Values from experiment

| formula | cell volume [Å³], measured |
|---|---|
| SiC (21R, R3m, hexagonal axes, 42 atoms per cell) | 431.6 |
| KEuS2O9 (P3121, Z = 3, 293 K, diffraction) | 527.9 |
| NiAs (NiAs type, P63/mmc, Z = 2) | 57.2 |
| U2N3 (P-3m1, Z = 1, diffraction) | 69.09 |
| CoI2 (CdI2 type, P-3m1, 3 atoms per cell) | 90.85 |
| SrFe3P3O12 (Imma, Z = 4, diffraction) | 916.3 |
| Li8Al6Si6O24Cl2 (sodalite, P-43n, 46 atoms per cell) | 602.1 |
| CaO (NaCl type, Fm-3m, Z = 4, 273 K, regression of lattice parameter data, value at 0 C) | 111.3 |
| FeF2 (rutile, P42/mnm, Z = 2) | 72.9 |
| Mg2TiO4 (qandilite, Fd-3m, 56 atoms per cell, powder, 923 K, high-temperature XRD) | 612.8 |
| TiN (fcc, Fm-3m, Z = 4) | 76.55 |
| C7H12INO (P-1, 44 atoms per cell, 293 K, diffraction) | 439.4 |